InBe₂LiSe₄ (I4̄), Na_Be center by r2SCAN, against HSE06's band edges -> defect's acceptor level, above the valence-band top 0.88 eV, defect's deepest level, from the nearer band edge 0.88 eV, peak energy of the acceptor's emission 1.45 eV, defect's classical barrier to capture 1.30 eV
ZnBaPF (P4/nmm), O_F center, growth conditions most conducive to defect formation by r2SCAN with HSE06 band edges -> formation energy with Fermi level in mid gap 1.29 eV
VTiLa₂N₅(100) surface (Cmc2₁), VTiLa2N5-terminated, with VTiLa2N5 beneath by r2SCAN -> surface energy 1.6 J/m²
Ca₅Te₃O₁₄(110) surface (Cmce), Ca-terminated, with half a plane of Ca₂O₂ and O beneath, from the bulk band edges by r2SCAN -> surface electron affinity 2.9 eV
Sn₇Ir₅ (I4mm), T = 600 K by r2SCAN (remark: metallic, and in good metals electrons carry most of the heat; by r2SCAN, their part is 12 W/(m K) at 300 K; the lattice part leaves out scattering by electrons, so may be too high) -> lattice thermal conductivity 1.4 W/(m K), isotopically pure lattice thermal conductivity 1.4 W/(m K), lattice thermal conductivity in 100 nm grains 1.1 W/(m K), lattice thermal diffusivity 0.66 mm²/s, isochoric heat capacity 2.06 MJ/(m³ K), heat capacity weighted anharmonic linewidth percent of frequency 4.7
Sr₂BaNa₃Sb₃ (Amm2), T = 600 K by r2SCAN+rVV10 -> median free path (heat carriers) 13 nm, median speed (heat carriers) 2.0 km/s, median lifetime (heat carriers) 6.4 ps
Y₄GeTe₄ (C2/m) by r2SCAN+rVV10 -> formation energy -1.6 eV per atom
C12H10ClF3O3 (P-1) by r2SCAN+rVV10 -> electrons per atom (filled shells, Cl 3p) 5.0, band centre from the valence band top (filled shells, Cl 3p) -3.55 eV, electrons per atom (filled shells, F 2p) 5.1, band centre from the valence band top (filled shells, F 2p) -6.38 eV
C₆Te₂F₁₂ (P2₁/c) by r2SCAN+rVV10 -> electrons per atom (filled shells, F 2p) 5.1, band centre from the valence band top (filled shells, F 2p) -6.28 eV
Ti2Si (I4/mcm), (100) surface, 15.2 Å film by optB88-vdW (remark: doubtful: it includes the strain energy of another functional's geometry) -> surface energy 2.8 J/m²
La₃KCs₂Te₆ (C2/m) by PET-MAD-S 1.6 (machine-learned potential) -> volume 42 Å³ per atom
Ag₃Ba₂Sb₅ (C2/c) by r2SCAN+rVV10 -> formation energy -0.5 eV per atom
ZrMgBi₂O₆ (R3) by r2SCAN -> elastic constant (C15) 1.7 GPa
SnRbS₃ (P1̄) by HSE06 -> computed least direct gap 2.76 eV, computed band gap with spin-orbit coupling 2.51 eV, computed least direct gap with spin-orbit coupling 2.76 eV
SnV₄Te₈ (F4̄3m) by PBEsol -> density 6.776 g/cm³, mean distance to the nearest neighbour 2.658 Å, lattice constant a 10.96 Å, mean distance from the Sn site to its 4 nearest neighbours 2.735 Å
tin-oxygen glass (33.3 at.% Sn and 66.7 at.% O), C_O center by HSE06 (remark: this method missed its lab check; a learned potential made the glass; only 3 of 6 sites gave a value) -> standard deviation over sites of the vertical level above valence band (charge 0 to +1) 0.27 eV
Y₄Si₂O₇S₃ (I4₁/amd) by r2SCAN -> nearest neighbours (Si–O) 1.62 Å, nearest neighbours (Y–O) 2.28 Å, nearest neighbours (Y–S) 2.77 Å
Nb₂TaTe₆ (C2/m) by r2SCAN+rVV10 -> shear modulus 25.9 GPa, Young's modulus 64.4 GPa, Poisson ratio 0.24, density 7.85 g/cm³, hydrostatic bulk modulus 37.5 GPa, universal anisotropy index 2.1
CoSr₂Ge₂O₇ (P4̄2₁m) by r2SCAN+U -> largest atomic moment 2.50 μB, magnetisation 0.00 T, lead of parallel spins over the best other order -3 meV per magnetic atom [experiment: ordered moment = 2.81 μB (for Co, 2.5 K, neutron powder diffraction), saturation moment per atom = 0.275 μB (in a saturating field, along c, 1.4 K, pulsed-field magnetization)]
InAlTe3 (C2/m) by r2SCAN+D3(BJ) -> computed band gap 0.4 eV
Ga₅CuZr (P4/mmm) by r2SCAN -> unscreened plasma energy of free electrons 6.13 eV, least unscreened plasma energy over polarisations 5.39 eV, lowest plasmon 14.71 eV, plasmonic quality −ε1/ε2 at 633 nm 0.32, sunlight absorbed by an opaque piece 31 %, daylight through a 10 nm film 17 %
AuAsTe₄ (C2/m), uniaxial strain ∥ [100]: -0.75% by MACE-MPA-0 (machine-learned potential) -> lowest optical phonon at the zone centre (negative if imaginary) -30.24 cm⁻¹
Nb₃Ta₂Te₄(103) surface (C2/m) by r2SCAN -> surface energy 0.4 J/m²
AlPSe₄ (P4̄2c) by r2SCAN+rVV10 and r2SCAN -> strongest Raman line 236 cm-1, strongest Raman line percent of area 31, strongest Raman line efficiency 3700 ×10⁻⁹ per cm per sr, total Raman efficiency 12000 ×10⁻⁹ per cm per sr, mean electronic permittivity 5.41
Ba2BiInS5 (Cmc21) by r2SCAN+rVV10 -> computed band gap 1.8 eV [experiment: optical gap = 1.55 eV (powder, 298 K, diffuse reflectance)]
Ge₂SiSe₄ (P2₁/c) by r2SCAN+rVV10 -> formation energy -0.3 eV per atom
Bi2InO4F (C2/m) by PBEsol (remark: without LO-TO splitting) -> highest zone-center phonon frequency 499 cm⁻¹
GdTl₉Te₆ (I4/m) by r2SCAN+rVV10 -> mean Bader charge (Tl) 0.39 e, mean Bader charge (Gd) 1.73 e, mean Bader charge (Te) -0.88 e
V₂Si₂O₇ (P1̄) by r2SCAN+U -> mean on site force constant (V) 300 N/m, mean on site force constant (Si) 717 N/m, mean on site force constant (O) 332 N/m
Cr₃N (C222₁) by r2SCAN -> bulk modulus 124 GPa
CrCd₂LiF₈ (Cmmm) by r2SCAN+U -> hole mass (along a) 5.9 m_e, hole mass (along b) 24 m_e, hole mass (along c) 25 m_e
C12H26N2O10 (P-1) by r2SCAN+rVV10 -> electrons per atom (filled shells, N 2p) 3.9, band centre from the valence band top (filled shells, N 2p) -6.70 eV